DFT results

- delafossite ScCuO2 [R-3m]: PET-MAD-S 1.6 (machine-learned potential) volume 12.7 Å³/atom [observed: volume = 12.75 Å³/atom (diffraction)]
- In3AlSb4 [P-43m, cubic]: PET-OMAD-S (machine-learned potential) volume 33.1 Å³/atom
- mercury(II) bromide iodide [Cmc2_1, orthorhombic]: r2SCAN+rVV10 volume 35.8 Å³/atom
- zinc-blende indium phosphide [F-43m, cubic]: PET-MAD-S 1.6 (machine-learned potential) volume 25.7 Å³/atom [observed: volume = 25.27 Å³/atom (diffraction)]
- AlB2-type zirconium diboride, at 2.5 GPa: r2SCAN meta-GGA volume 10.2 Å³/atom [observed: ZrB2 (P6/mmm) at ambient pressure: volume = 10.18 Å³/atom (diffraction)]
- Cd2AgNa2O2F3 [I4mm, tetragonal]: r2SCAN meta-GGA volume 13.2 Å³/atom
- SnY2CaC [P4/mmm, tetragonal]: r2SCAN meta-GGA volume 23.8 Å³/atom
- HgCmF5 [P6_3/mmc, hexagonal]: r2SCAN meta-GGA volume 13.7 Å³/atom